Computed values

Task: estimate the DFT (r2SCAN) result for Y4CoAl intermetallic (C2/c, monoclinic).
Answer: magnetic moment 0.00 μB/atom

Task: estimate the r2SCAN+rVV10 result for C8H22Br2Si3 (C2/c, monoclinic).
Answer: energy above hull 124 meV/atom, cohesive energy 3.92 eV/atom and density 1.61 g/cm³

Q: What does r2SCAN+U+rVV10 give for NiHCl4 (P-1, triclinic)?
A: The calculated band gap is 2.01 eV.

Task: estimate the r2SCAN + spin-orbit coupling result for GdNiBi intermetallic (F-43m, cubic).
Answer: orbital moments (spins along [1 −1 1], Ni) 0.010 μB and orbital moments (spins along [110], Ni) 0.004 μB

Q: What does HISS give for Hg2IrCu3 intermetallic (R-3m, rhombohedral)?
A: The volume is 15.3 Å³/atom.

Task: estimate the DFT (r2SCAN) result for a (310) slab of silver cadmium gallium telluride AgCdGaTe3 (C222_1, orthorhombic).
Answer: surface ionization energy 5.34 eV

Q: What does hybrid DFT (HSE06) give for Y4MgMn3O12 (P-1)?
A: The sizes of the largest moments within atomic spheres (Mn) is 3.32 μB.

Task: estimate the DFT-PBEsol result for Cd2SnS2Se (P3m1, trigonal).
Answer: density 6.190 g/cm³, mean distance to the nearest neighbour 2.756 Å, lattice constant a 3.950 Å, lattice constant c 9.663 Å and mean distance from the Cd site to its 6 nearest neighbours 2.750 Å

Q: What does hybrid DFT (HSE06) give for Cu2AlBS4 (I-4, tetragonal)?
A: The calculated band gap is 3.00 eV.

Task: estimate the DFT (r2SCAN) result for YSc2MgZn4 (R-3m).
Answer: field gradient Vzz (Y) -3.84 ×10²¹ V/m², field gradient's asymmetry (Y) 0.00, field gradient Vzz (Sc) 0.21 ×10²¹ V/m², field gradient's asymmetry (Sc) 0.00, quadrupole coupling size (Sc) 1.11 MHz and highest NQR line (Sc) 0.238 MHz

Task: estimate the hybrid DFT (HSE06) result for β-GaO(OH).
Answer: calculated band gap 5.20 eV
In the lab, GaO(OH) (Pnma) shows a band gap of 5.27 eV (film).

Task: estimate the DFT (r2SCAN) result for Zr3SiC (Cmcm, orthorhombic).
Answer: bulk modulus 156 GPa

Task: estimate the DFT (r2SCAN) result for the lithium calcium tantalum oxide Li2Ca2Ta3O10 (I4/mmm, tetragonal).
Answer: formation energy -3.04 eV/atom

Task: estimate the Boltzmann equation in r2SCAN+rVV10 result for the indium tin antimonide InSn2Sb (I-42d, tetragonal).
Answer: mean width of the phonons, as a share of their frequency, in r2SCAN with dispersion forces at 300 K 1.2 %

Q: What does GFN1-xTB (tight binding) give for zinc-blende GaAs (F-43m) (+1.2% uniaxial strain along [111])?
A: The volume is 24.3 Å³/atom.
Experimentally, unstrained GaAs (F-43m) has a volume of 22.59 Å³/atom (diffraction).

Q: What does DFT (r2SCAN) give for the vanadium molybdenum boride VMoB2 (Amm2, orthorhombic)?
A: The electrons per atom (filled shells, V 3d) is 3.9, the band centre from the Fermi level (filled shells, V 3d) is -2.77 eV, the electrons per atom (filled shells, Mo 4d) is 5.2, the band centre from the Fermi level (filled shells, Mo 4d) is -3.74 eV, the electrons per atom (filled shells, B 2p) is 2.5 and the band centre from the Fermi level (filled shells, B 2p) is -5.12 eV.

Task: estimate the DFT (r2SCAN) result for YScRu4 intermetallic (F-43m, cubic).
Answer: mean Bader basin volume (Y) 14.0 Å³, mean Bader basin volume (Sc) 11.1 Å³ and mean Bader basin volume (Ru) 19.1 Å³

Q: What does DFT (r2SCAN) give for antifluorite Be2B?
A: The plasma frequency is 9.19 eV, the rms Fermi velocity is 10.4 ×10⁵ m/s and the resistivity times mean free path is 6.15 ×10⁻¹⁶ Ω m².

Task: estimate the DFT (r2SCAN) result for La2NiPN (P2_1/m, monoclinic).
Answer: bulk modulus 99 GPa

Q: What does DFT (r2SCAN) give for the (110) surface of CaScO(BO3) (Pnma) (ending in half a plane of O over B, from the bulk band edges)?
A: The surface ionization energy is 5.77 eV.

Q: What does N12 give for the point defect V_Rb⁰ in K2NiF4-type Rb2NiF4 (28-atom simulation cell)?
A: The net spin moment of the cell is 1 μB and the largest spin moment on one atom is 1.591 μB.

Q: What does r2SCAN + spin-orbit coupling give for γ-TeO2 (P212121)?
A: The valence spin splitting is 3 meV and the conduction spin splitting is 130 meV.

Q: What does r2SCAN+rVV10 give for the strontium titanium sulfide SrTi8S16 (P-3m1, trigonal)?
A: The electrons per atom (filled shells, Ti 3d) is 2.6, the electrons per atom (filled shells, S 3p) is 4.6 and the band centre from the Fermi level (filled shells, S 3p) is -3.57 eV.

Task: estimate the PBEsol+SOC result for the tantalum palladium nickel germanide TaPdNi2Ge2 (P4mm, tetragonal).
Answer: magnetic moment 0.04 μB/atom